| formula | symmetry | case | theory | remark | result | measured |
|---|---|---|---|---|---|---|
| hexagonal Zr6PTe2 | No. 189 | - | r2SCAN meta-GGA | - | interband ε2 (0.5 eV) 65; interband ε2 (0.75 eV) 34; interband ε2 (1 eV) 26; interband ε2 (1.25 eV) 28; interband ε2 (1.5 eV) 34; interband ε2 (2 eV) 30 | - |
| tetragonal Pd5ScAs | No. 123 | gallium at the arsenic position, 1 in 4 | r2SCAN meta-GGA | - | substitution energy -0.5 eV | - |
| Ca6Se5S | C2/m | - | r2SCAN+rVV10 shifted to the HSE06 gap | - | onset of direct absorption at 1 per μm 3.92 eV; calculated onset above band gap 0.92 eV; onset of direct absorption at 10 per μm 4.07 eV; direct absorption at 589 nm 0.00 per μm; efficiency of an ideal solar cell 0.5 μm thick by direct absorption 0.1 % | - |
| CsNaP3 | Fmmm | - | r2SCAN+rVV10 | - | mean electron effective mass 0.47 electron masses | - |
| Zn3InGaO6 | R3m | - | r2SCAN meta-GGA | - | distance to the next valence band 0.00 eV | - |
| orthorhombic Ga2Ir2Ca3 | No. 57 | - | r2SCAN meta-GGA | - | nearest neighbours (Ir–Ga) 2.48 Å; nearest neighbours (Ca–Ga) 2.93 Å; nearest neighbours (Ca–Ir) 2.95 Å | - |
| tetragonal Bi2Pd4Zr3Sb2 | No. 121 | - | r2SCAN meta-GGA | - | field gradient Vzz (Bi) -24.5 ×10²¹ V/m²; field gradient's asymmetry (Bi) 0.17; quadrupole coupling size (Bi) 250 MHz; highest NQR line (Bi) 41.5 MHz; field gradient Vzz (Sb) 5.42 ×10²¹ V/m²; field gradient's asymmetry (Sb) 0.76 | - |
| CoTeMoO6 | P21212 | - | PBEsol+DMFT | not the ground state | largest lasting moment of a d shell in the paramagnet 2.876 μB; largest instantaneous moment of a d shell 2.899 μB | - |
| orthorhombic BaH2At | No. 69 | - | r2SCAN+SOC | - | r2SCAN gap with the coupling 2.87 eV | - |
| cubic RbCl (100) grown on tetragonal Sr4P2O (001) | - | - | r2SCAN+rVV10 with HSE06 band edges | - | valence offset (film less substrate) -4.03 eV; conduction offset (film less substrate) 0.361 eV | - |
| AgFeF4 | Cmcm | - | HSE06 hybrid DFT | - | calculated band gap 3.4 eV | - |
| La4Ni2Ag | Cmcm | - | r2SCAN meta-GGA | - | states at the Fermi level per eV per atom of its element (La 5d) 0.95; states at the Fermi level per eV per atom of its element (La 4f) 0.095; states at the Fermi level per eV per atom of its element (Ni 3d) 0.17; states at the Fermi level per eV per atom of its element (Ag 4d) 0.034 | - |
| rhombohedral RuRbCl6 | No. 166 | - | r2SCAN+rVV10 | - | field gradient Vzz (Rb) -1.49 ×10²¹ V/m²; field gradient's asymmetry (Rb) 0.00; quadrupole coupling size (Rb) 4.81 MHz; highest NQR line (Rb) 2.40 MHz; field gradient Vzz (Ru) 1.24 ×10²¹ V/m²; field gradient's asymmetry (Ru) 0.00 | - |
| tetragonal BiCa2SrP | No. 123 | - | r2SCAN+rVV10 | - | bulk modulus 38 GPa | - |
| hexagonal Sn2Ni4LaCa | No. 187 | - | r2SCAN meta-GGA | - | interband ε2 (0.5 eV) 33; interband ε2 (0.75 eV) 29; interband ε2 (1 eV) 13; interband ε2 (1.25 eV) 12; interband ε2 (1.5 eV) 14; interband ε2 (2 eV) 11 | - |
| rhombohedral Zn2STe | No. 160 | - | r2SCAN meta-GGA | - | lattice constant a 4.073 Å; lattice constant c 39.96 Å; density 5.040 g/cm³; mean distance to the nearest neighbour 2.435 Å | - |
| monoclinic ZrScCa2O6 | No. 14 | - | r2SCAN meta-GGA | metallic, and in good metals electrons carry most of the heat | bulk over shear modulus 2.48; longitudinal sound speed 7.44 km/s; transverse sound speed 3.81 km/s; mean sound speed 4.27 km/s; Debye temperature 543 K; minimum lattice thermal conductivity 1.5 W/(m K) | - |
| monoclinic GaNa5Ge2 | No. 11 | - | r2SCAN meta-GGA | - | energy above hull 0.0 meV/atom; cohesive energy 2.19 eV/atom; density 2.61 g/cm³ | - |
| cubic Cu3YBa4O9 | No. 223 | - | r2SCAN meta-GGA | - | volume 15 Å³ per atom | volume 15.44 Å³/atom (diffraction) |
| zinc-blende BeS | F-43m | -1.5% biaxial strain in the (111) plane | WC | - | calculated smallest direct gap 5.255 eV | - |
| cubic TiGeF6 | No. 225 | - | r2SCAN+U shifted to the HSE06 gap | - | onset of direct absorption at 10 per μm 5.65 eV; direct absorption at 589 nm 0.00 per μm; efficiency of an ideal solar cell 0.5 μm thick by direct absorption 0.0 % | - |
| orthorhombic LaCa3B24 | No. 65 | - | r2SCAN meta-GGA | - | permittivity at 633 nm (ε1) 7.7; permittivity at 633 nm (ε2) 0.52 | - |
| rhombohedral PuSc6O12 | No. 148 | - | r2SCAN meta-GGA | - | magnetisation 0.10 T | - |
| tetragonal SnTiO4 | No. 119 | - | r2SCAN meta-GGA | - | energy above hull 82 meV/atom; cohesive energy 5.73 eV/atom; density 5.06 g/cm³; formation energy with spin-orbit coupling -2.512 eV/atom | - |